First-principles data

| crystal | space group | system | functional | remark | cell volume per atom [A^3/atom] | expt. |
|---|---|---|---|---|---|---|
| BiVCl6 (bismuth vanadium chloride) | #148 | +2% uniaxial strain along [0001] | BEEF-vdW | - | 27 | - |
| CsLi2F3 (cesium lithium fluoride) | #139 | - | AM05 | - | 14 | - |
| RbCdBiI6 (rubidium cadmium bismuth iodide) | #149 | at 1.5 GPa | DFT (r2SCAN) | - | 43 | - |
| Zr4AuZn3 | P4/mmm | - | r2SCAN+SOC | - | 19 | - |
| Ta6NiRu5 | Immm | - | DFT (r2SCAN) | - | 16 | - |
| KBaGaF6 (potassium barium gallium fluoride) | #149 | - | DFT (r2SCAN) | - | 18 | - |
| intermetallic Sr6Rh2Au | #162 | - | DFT (r2SCAN) | - | 38 | - |
| PdAlTe4 (palladium aluminum telluride) | #2 | - | hybrid DFT (HSE06) | doubtful: this method may have relaxed the cell to another structure than the given one | 26 | - |
| RuBC | #11 | 2 + 2 superlattice | TM | - | 9 | - |
| Sr2Rh4NiP3 | P-4m2 | -1% biaxial strain in the (100) plane | SevenNet-0 (machine-learned potential) | - | 17 | - |
| intermetallic Y3Zn2CdIn6 | #12 | - | r2SCAN+D3(BJ)-ATM | - | 23 | - |
| Y2Ni2Si3 (yttrium nickel silicide) | #63 | - | DFT (r2SCAN) | - | 16 | - |
| intermetallic UCo4Sn | #216 | +1% uniaxial strain along [111] | DFT-PBEsol | - | 13 | - |
| copper germanium selenide | #157 | - | SOGGA | - | 21 | Cu2GeSe3 (Cc): volume = 21.48 Å³/atom (293 K, diffraction) |
| intermetallic SmCo4Sn6 | #121 | - | r2SCAN+rVV10 | - | 19 | - |
| ScInS3 (scandium indium sulfide) | #141 | - | DFT (r2SCAN) | - | 23 | - |
| LaMnCrO6 (lanthanum manganese chromium oxide) | #163 | - | r2SCAN+U | - | 12 | - |
| GaMoO2 (gallium molybdenum oxide) | #11 | no spin | DFT (r2SCAN) | - | 12 | - |
| GeSb2S4 | #160 | +0.8% biaxial strain in the (0001) plane | rev-vdW-DF2 | - | 23 | - |
| intermetallic BaSrCa2Pt | #123 | - | DFT (r2SCAN) | - | 41 | - |
| Ba4Zr3Sn5O20 (barium zirconium tin oxide) | #166 | - | DFT (r2SCAN) | - | 14 | - |
| ordered ZnS0.5Se0.25Te0.25 | #121 | - | optB86b-vdW+U | - | 22 | - |
| Rb2Pu3IrO12 (rubidium plutonium iridium oxide) | #5 | - | DFT (r2SCAN) | - | 17 | - |
| Y3BiAs | Pnma | - | r2SCAN+rVV10 | - | 28 | - |
| Sc2CAs | #194 | - | HISS | - | 16 | - |
| Mn3B4 | Immm | - | DFT (r2SCAN) | - | 8 | volume = 8.24 Å³/atom (diffraction) |
| Ru5Mo3 | P4/mmm | - | SevenNet-l3i5 (machine-learned potential) | - | 15 | - |
| Cs2SnClBr5 | #107 | - | PET-OMAD-S+D3(BJ) (machine-learned potential) | - | 32 | - |
| intermetallic La2RuCuZn4 | #38 | - | PET-MAD-S 1.6 (machine-learned potential) | - | 19 | - |
| intermetallic Pd6Cu2Zn | #69 | - | DFT (r2SCAN) | - | 14 | - |
| Cu3PS4 | P-43m | - | hybrid DFT (HSE06) | - | 18 | Cu3PS4 (Pmn21): volume = 17.52 Å³/atom (diffraction) |
| LaYGeSe | R3m | - | PET-MAD-S 1.6 (machine-learned potential) | - | 28 | - |